[PBEsol, quasi-harmonic to first order] AuScY (Pnma): αL (directional mean, 300 K, PBEsol) = 10.6 ×10⁻⁶ K⁻¹, PBEsol mean coefficient of linear thermal expansion (CLTE) between 300 and 1000 K = 10.9 ×10⁻⁶ K⁻¹, PBEsol Grüneisen parameter γ at 300 K = 1.45, αV BT (300 K, PBEsol) = 2.57 MPa/K
[PBEsol, quasi-harmonic to first order] SnSc3B (Pm-3m): αL (directional mean, 300 K, PBEsol) = 9.1 ×10⁻⁶ K⁻¹, PBEsol mean coefficient of linear thermal expansion (CLTE) between 300 and 1000 K = 9.9 ×10⁻⁶ K⁻¹, PBEsol Grüneisen parameter γ at 300 K = 1.28
[PBEsol, quasi-harmonic to first order] NbB2 (P63/mmc): αL (directional mean, 300 K, PBEsol) = 6.0 ×10⁻⁶ K⁻¹, PBEsol mean coefficient of linear thermal expansion (CLTE) between 300 and 1000 K = 7.7 ×10⁻⁶ K⁻¹, PBEsol Grüneisen parameter γ at 300 K = 1.41; vs measured: NbB2 (P6/mmm): linear thermal expansion coefficient = 8 10⁻⁶/K (300 to 1300 K)
[PBEsol, quasi-harmonic to first order] FeVP (Pnma): αL (directional mean, 300 K, PBEsol) = 7.2 ×10⁻⁶ K⁻¹, PBEsol mean coefficient of linear thermal expansion (CLTE) between 300 and 1000 K = 8.3 ×10⁻⁶ K⁻¹, PBEsol Grüneisen parameter γ at 300 K = 1.78, αV BT (300 K, PBEsol) = 5.66 MPa/K
[PBEsol, quasi-harmonic to first order] Bi5TiAc3 (P63/mcm): αL (directional mean, 300 K, PBEsol) = 14.0 ×10⁻⁶ K⁻¹, PBEsol mean coefficient of linear thermal expansion (CLTE) between 300 and 1000 K = 14.1 ×10⁻⁶ K⁻¹, PBEsol Grüneisen parameter γ at 300 K = 1.74, αV BT (300 K, PBEsol) = 2.30 MPa/K
[PBEsol, quasi-harmonic to first order] Sn4Pb3Rh3 (Im-3m): αL (directional mean, 300 K, PBEsol) = 12.9 ×10⁻⁶ K⁻¹, PBEsol mean coefficient of linear thermal expansion (CLTE) between 300 and 1000 K = 13.3 ×10⁻⁶ K⁻¹, PBEsol Grüneisen parameter γ at 300 K = 2.00, αV BT (300 K, PBEsol) = 3.77 MPa/K
[PBEsol, quasi-harmonic to first order] hexagonal NbSi2: αL (directional mean, 300 K, PBEsol) = 7.1 ×10⁻⁶ K⁻¹, PBEsol mean coefficient of linear thermal expansion (CLTE) between 300 and 1000 K = 7.9 ×10⁻⁶ K⁻¹, PBEsol Grüneisen parameter γ at 300 K = 1.55; vs measured: linear thermal expansion coefficient = 11.7 10⁻⁶/K (hexagonal)
[PBEsol, quasi-harmonic to first order] PtZrSi (F-43m): αL (directional mean, 300 K, PBEsol) = 6.4 ×10⁻⁶ K⁻¹, PBEsol mean coefficient of linear thermal expansion (CLTE) between 300 and 1000 K = 6.9 ×10⁻⁶ K⁻¹, PBEsol Grüneisen parameter γ at 300 K = 1.58
[PBEsol, quasi-harmonic to first order] ThLa (Fd-3m): αL (directional mean, 300 K, PBEsol) = 10.7 ×10⁻⁶ K⁻¹, PBEsol mean coefficient of linear thermal expansion (CLTE) between 300 and 1000 K = 11.2 ×10⁻⁶ K⁻¹, PBEsol Grüneisen parameter γ at 300 K = 0.97, αV BT (300 K, PBEsol) = 1.32 MPa/K
[PBEsol, quasi-harmonic to first order] Zn2Ru6Li3P6 (I4/mmm): αL (directional mean, 300 K, PBEsol) = 9.4 ×10⁻⁶ K⁻¹, PBEsol mean coefficient of linear thermal expansion (CLTE) between 300 and 1000 K = 10.5 ×10⁻⁶ K⁻¹, PBEsol Grüneisen parameter γ at 300 K = 1.47, αV BT (300 K, PBEsol) = 3.70 MPa/K
[PBEsol, quasi-harmonic to first order] skutterudite IrP3: αL (directional mean, 300 K, PBEsol) = 4.4 ×10⁻⁶ K⁻¹, PBEsol mean coefficient of linear thermal expansion (CLTE) between 300 and 1000 K = 5.2 ×10⁻⁶ K⁻¹, PBEsol Grüneisen parameter γ at 300 K = 1.14, αV BT (300 K, PBEsol) = 2.40 MPa/K
[PBEsol, quasi-harmonic to first order] Ga6Zn2YP8 (R-3m): αL (directional mean, 300 K, PBEsol) = 6.2 ×10⁻⁶ K⁻¹, PBEsol mean coefficient of linear thermal expansion (CLTE) between 300 and 1000 K = 7.0 ×10⁻⁶ K⁻¹, PBEsol Grüneisen parameter γ at 300 K = 0.80, αV BT (300 K, PBEsol) = 1.49 MPa/K
[PBEsol, quasi-harmonic to first order] Zr2CSe MAX phase (P63/mmc): αL (directional mean, 300 K, PBEsol) = 6.8 ×10⁻⁶ K⁻¹, PBEsol mean coefficient of linear thermal expansion (CLTE) between 300 and 1000 K = 7.7 ×10⁻⁶ K⁻¹, PBEsol Grüneisen parameter γ at 300 K = 1.51; vs measured: linear thermal expansion coefficient = 9.36 10⁻⁶/K (polycrystal, in the basal plane, 295 to 873 K, high-temperature X-ray diffraction)
[PBEsol, quasi-harmonic to first order] CsCl-type ZnHo: αL (directional mean, 300 K, PBEsol) = 11.6 ×10⁻⁶ K⁻¹, PBEsol mean coefficient of linear thermal expansion (CLTE) between 300 and 1000 K = 11.8 ×10⁻⁶ K⁻¹, PBEsol Grüneisen parameter γ at 300 K = 1.21
[PBEsol, quasi-harmonic to first order] LuNiCd5 (Cmcm): αL (directional mean, 300 K, PBEsol) = 19.5 ×10⁻⁶ K⁻¹, PBEsol Grüneisen parameter γ at 300 K = 2.10, αV BT (300 K, PBEsol) = 4.38 MPa/K
[PBEsol, quasi-harmonic to first order] YPt4Ge12 (Im-3): αL (directional mean, 300 K, PBEsol) = 12.4 ×10⁻⁶ K⁻¹, PBEsol mean coefficient of linear thermal expansion (CLTE) between 300 and 1000 K = 12.9 ×10⁻⁶ K⁻¹, PBEsol Grüneisen parameter γ at 300 K = 2.04, αV BT (300 K, PBEsol) = 4.37 MPa/K
[PBEsol, quasi-harmonic to first order] ZnHg2Tm (Fm-3m): αL (directional mean, 300 K, PBEsol) = 20.7 ×10⁻⁶ K⁻¹, PBEsol Grüneisen parameter γ at 300 K = 2.48, αV BT (300 K, PBEsol) = 5.05 MPa/K
[PBEsol, quasi-harmonic to first order] Zr5Bi3Sb (P63/mcm): αL (directional mean, 300 K, PBEsol) = 11.6 ×10⁻⁶ K⁻¹, PBEsol mean coefficient of linear thermal expansion (CLTE) between 300 and 1000 K = 12.0 ×10⁻⁶ K⁻¹, PBEsol Grüneisen parameter γ at 300 K = 2.02, αV BT (300 K, PBEsol) = 3.63 MPa/K
[PBEsol, quasi-harmonic to first order] AlB2-type LuB2 (P6/mmm): αL (directional mean, 300 K, PBEsol) = 6.2 ×10⁻⁶ K⁻¹, PBEsol mean coefficient of linear thermal expansion (CLTE) between 300 and 1000 K = 7.9 ×10⁻⁶ K⁻¹, PBEsol Grüneisen parameter γ at 300 K = 1.26, αV BT (300 K, PBEsol) = 3.39 MPa/K
[PBEsol, quasi-harmonic to first order] Pd5AcP3 (Cmcm): αL (directional mean, 300 K, PBEsol) = 11.8 ×10⁻⁶ K⁻¹, PBEsol mean coefficient of linear thermal expansion (CLTE) between 300 and 1000 K = 12.5 ×10⁻⁶ K⁻¹, PBEsol Grüneisen parameter γ at 300 K = 2.26, αV BT (300 K, PBEsol) = 5.25 MPa/K
[PBEsol, quasi-harmonic to first order] Rh2KGeP (Pnma): αL (directional mean, 300 K, PBEsol) = 18.7 ×10⁻⁶ K⁻¹, PBEsol Grüneisen parameter γ at 300 K = 0.97
[PBEsol, quasi-harmonic to first order] Co3LuB2 (P6/mmm): αL (directional mean, 300 K, PBEsol) = 7.5 ×10⁻⁶ K⁻¹, PBEsol mean coefficient of linear thermal expansion (CLTE) between 300 and 1000 K = 8.9 ×10⁻⁶ K⁻¹, PBEsol Grüneisen parameter γ at 300 K = 1.54, αV BT (300 K, PBEsol) = 5.19 MPa/K, (1/a)(da/dT) at 300 K from PBEsol = 5.9 ×10⁻⁶ K⁻¹, axial thermal expansivity in the b direction at 300 K from DFT-PBEsol = 5.9 ×10⁻⁶ K⁻¹
[PBEsol, quasi-harmonic to first order] NaLi2As (Fm-3m): αL (directional mean, 300 K, PBEsol) = 34.9 ×10⁻⁶ K⁻¹, PBEsol Grüneisen parameter γ at 300 K = 1.57, αV BT (300 K, PBEsol) = 3.54 MPa/K
[PBEsol, quasi-harmonic to first order] CsGaH4 (Pnma): αL (directional mean, 300 K, PBEsol) = 66.3 ×10⁻⁶ K⁻¹, PBEsol Grüneisen parameter γ at 300 K = 1.42, αV BT (300 K, PBEsol) = 1.84 MPa/K
[PBEsol, quasi-harmonic to first order] calcite-type ScBO3 (R-3c): αL (directional mean, 300 K, PBEsol) = 5.2 ×10⁻⁶ K⁻¹, PBEsol mean coefficient of linear thermal expansion (CLTE) between 300 and 1000 K = 6.6 ×10⁻⁶ K⁻¹, PBEsol Grüneisen parameter γ at 300 K = 0.94, (1/a)(da/dT) at 300 K from PBEsol = 2.0 ×10⁻⁶ K⁻¹, axial thermal expansivity in the b direction at 300 K from DFT-PBEsol = 2.0 ×10⁻⁶ K⁻¹, c-axis coefficient of thermal expansion αc at 300 K calculated with PBEsol = 11.5 ×10⁻⁶ K⁻¹; vs measured: linear thermal expansion coefficient = 1.24 10⁻⁶/K (calcite type, in the basal plane, 298 K), linear thermal expansion coefficient = 9.72 10⁻⁶/K (calcite type, along c, 298 K)
[PBEsol, quasi-harmonic to first order] cubic Laves phase Ni2La: αL (directional mean, 300 K, PBEsol) = 14.3 ×10⁻⁶ K⁻¹, PBEsol mean coefficient of linear thermal expansion (CLTE) between 300 and 1000 K = 14.7 ×10⁻⁶ K⁻¹, PBEsol Grüneisen parameter γ at 300 K = 1.93, αV BT (300 K, PBEsol) = 4.94 MPa/K
[PBEsol, quasi-harmonic to first order] AlGaSb2 (P-4m2): αL (directional mean, 300 K, PBEsol) = 5.4 ×10⁻⁶ K⁻¹, PBEsol mean coefficient of linear thermal expansion (CLTE) between 300 and 1000 K = 6.0 ×10⁻⁶ K⁻¹, PBEsol Grüneisen parameter γ at 300 K = 0.64, αV BT (300 K, PBEsol) = 0.85 MPa/K
[PBEsol, quasi-harmonic to first order] Tc2HfPa (Fm-3m): αL (directional mean, 300 K, PBEsol) = 6.4 ×10⁻⁶ K⁻¹, PBEsol mean coefficient of linear thermal expansion (CLTE) between 300 and 1000 K = 6.4 ×10⁻⁶ K⁻¹, PBEsol Grüneisen parameter γ at 300 K = 1.54
[PBEsol, quasi-harmonic to first order] PaAs (Fm-3m): αL (directional mean, 300 K, PBEsol) = 6.2 ×10⁻⁶ K⁻¹, PBEsol mean coefficient of linear thermal expansion (CLTE) between 300 and 1000 K = 7.0 ×10⁻⁶ K⁻¹, PBEsol Grüneisen parameter γ at 300 K = 1.32, αV BT (300 K, PBEsol) = 2.31 MPa/K
[PBEsol, quasi-harmonic to first order] CoScC2 (Amm2): αL (directional mean, 300 K, PBEsol) = 7.5 ×10⁻⁶ K⁻¹, PBEsol mean coefficient of linear thermal expansion (CLTE) between 300 and 1000 K = 8.9 ×10⁻⁶ K⁻¹, PBEsol Grüneisen parameter γ at 300 K = 1.30, αV BT (300 K, PBEsol) = 3.85 MPa/K
[PBEsol, quasi-harmonic to first order] Cu4NiLu (F-43m): αL (directional mean, 300 K, PBEsol) = 16.4 ×10⁻⁶ K⁻¹, PBEsol mean coefficient of linear thermal expansion (CLTE) between 300 and 1000 K = 17.1 ×10⁻⁶ K⁻¹, PBEsol Grüneisen parameter γ at 300 K = 2.25, αV BT (300 K, PBEsol) = 6.78 MPa/K
[PBEsol, quasi-harmonic to first order] TaH2 (P63mc): αL (directional mean, 300 K, PBEsol) = 5.4 ×10⁻⁶ K⁻¹, PBEsol mean coefficient of linear thermal expansion (CLTE) between 300 and 1000 K = 8.3 ×10⁻⁶ K⁻¹, PBEsol Grüneisen parameter γ at 300 K = 1.29